Computed values

With DFT (r2SCAN), we obtain for CaIrCuSi₂ (space group I4̄m2, tetragonal) a spectral reflectance R(λ) at 450 nm of 33 %, a spectral reflectance R(λ) at 550 nm of 51 %, a spectral reflectance R(λ) at 633 nm of 68 % and a spectral reflectance R(λ) at 650 nm of 70 %.

In the lab, Ni3Se4 (C2/m) shows a band gap of 0 eV (metallic, no gap). Calculations on trüstedtite (trinickel tetraselenide) with hybrid DFT (HSE06) yield a theoretical E_gap of 0.0 eV.

With r²SCAN+U, we obtain for 2H-barium nickelate (remark: has imaginary modes) a softest phonon mode frequency (negative if unstable) of -18 1/cm, a largest phonon frequency in the Brillouin zone of 668 1/cm and a highest zone-centre LO frequency of 668 1/cm.

With DFT (r2SCAN), we obtain for γ-silicon nitride (+2.4% uniaxial strain along [001], other dimensions held) an average nearest-neighbor distance of 1.815 angstrom, a minimum first-shell distance around Si of 1.789 angstrom and a first-shell Si bond distance (max.) of 1.915 angstrom.

With DFT (r2SCAN), we obtain for CaMgZnAl (space group F4̄3m, cubic) a lightness in the CIE L*a*b* color space of 88, a CIE a* of -2, a colour coordinate b* of 12 and a C* (CIELAB color) of 12.

With SCAN, we obtain for KSrHgSb (space group P4̄3m, cubic) a cell volume per atom of 34 Å3/atom.

Calculations on Cs₃BP₂ (space group C2/c, monoclinic) (at 300 K) with r²SCAN+rVV10 yield a cutoff frequency for 50% of the phonon heat transport in 100 nm grains of 23 1/cm and a cutoff frequency for 90% of the phonon heat transport in 100 nm grains of 57 1/cm.

Calculations on BiInSeS₂ (space group P2₁/m, monoclinic) with HSE06 + SOC yield a 900 K intrinsic carrier concentration of 5e+16 per cm³.

Calculations on Cs₂KUSe₄ (space group P2/m, monoclinic) with r²SCAN+rVV10 yield a largest on-site spin moment (sphere-integrated) of 1.33 μ_B.

With r²SCAN with HSE06 band edges, we obtain for a Zn-site vacancy (VZn) in Mg₂ZnP₂ (space group P3m1, trigonal) (in the growth that favours it most) (remark: further charges may be stable) a formation energy with the Fermi level at midgap of 0.66 eV.

Calculations on BaMg₂(PO₄)₂ (space group P3̄, trigonal) with DFT (r2SCAN) yield a shear modulus of elasticity of 25.4 GPa, a Young's modulus E of 68.3 GPa, a Poisson's ratio of 0.35, a mass density of 3.13 g/cc, a modulus of hydrostatic compression of 73.3 GPa and an A^U of 0.30.

With optB88-vdW, we obtain for WFe (space group Cmmm, orthorhombic) a N(E) within ~0.2 eV of EF of 1.153 states/eV per atom.